Q: What does r²SCAN+U give for monoclinic LiFeW2O8 (C2/c, #15)?
A: The field gradient Vzz (W) is 22.3 ×10²¹ V/m² and the field gradient's asymmetry (W) is 0.26.

Q: What does r2SCAN meta-GGA give for monoclinic Ba2RuO5(OH) (Cm, #8)?
A: The mean Bader basin volume (Ba) is 22.9 Å³, the mean Bader basin volume (Ru) is 8.9 Å³, the mean Bader basin volume (O) is 14.3 Å³ and the mean Bader basin volume (H) is 2.5 Å³.

Task: estimate the HSE06 hybrid DFT result for tetragonal Sr3LaMn4O12 (P-42m, #111).
Answer: sizes of the largest moments within atomic spheres (Mn) 2.90 μB

Q: What does N12 give for MgCd3Hg2Se6 (P3m1)?
A: The lowest optical phonon at the zone centre (negative if imaginary) is 19.02 cm⁻¹.

Q: What does r2SCAN meta-GGA give for Y6GaSn2 (P-62m)?
A: The elastic constant (C11) is 119 GPa, the elastic constant (C12) is 35.0 GPa, the elastic constant (C13) is 39.9 GPa, the elastic constant (C33) is 90.8 GPa and the elastic constant (C44) is 46.5 GPa.

Task: estimate the r2SCAN meta-GGA result for monoclinic LaFeSi2 (P21/m, #11).
Answer: shear modulus 60.7 GPa, Young's modulus 150 GPa, Poisson ratio 0.23, density 5.64 g/cm³, hydrostatic bulk modulus 93.8 GPa and universal anisotropy index 0.32

Q: What does r²SCAN+rVV10 give for Im-3m Cs(100) on Fm-3m NbN(100)?
A: The work of separation is 0.400 J/m², the shortest distance across is 3.33 Å and the contact potential is -1.09 eV.

Task: estimate the r²SCAN+rVV10 result for tetragonal Ba2RuRhSi2 (P-4m2, #115).
Answer: resistivity times mean free path along worst axis 35.6 ×10⁻¹⁶ Ω m² and spin polarisation of current 57 %

Q: What does r²SCAN + SOC give for Sn4TeS3 (Pm)?
A: The valence spin splitting is 24 meV, the conduction spin splitting is 33 meV and the conduction spin splitting coefficient α is 0.51 eV Å.

Q: What does r²SCAN+rVV10 give for trigonal TlYSnBr6 (P-31c, #163)?
A: The electron mass (in the ab plane) is 1.9 m_e and the electron mass (along c) is 1.5 m_e.

Q: What does r²SCAN+U give for Pb2NiPdO6 (R3)?
A: The Neel temperature is 45 K, the mean field temperature is 59 K, the Curie Weiss temperature is -51 K, the magnon bandwidth is 19 meV and the fastest magnon speed is 11 km/s.

Q: What does DFT (PBEsol) give for rhombohedral LaCuO3 (R-3c, #167) (+1.2% [11-20] uniaxial strain)?
A: The volume is 11.3 Å³ per atom.
In the lab, unstrained LaCuO3 (R-3c) shows a volume of 11.54 Å³/atom (diffraction).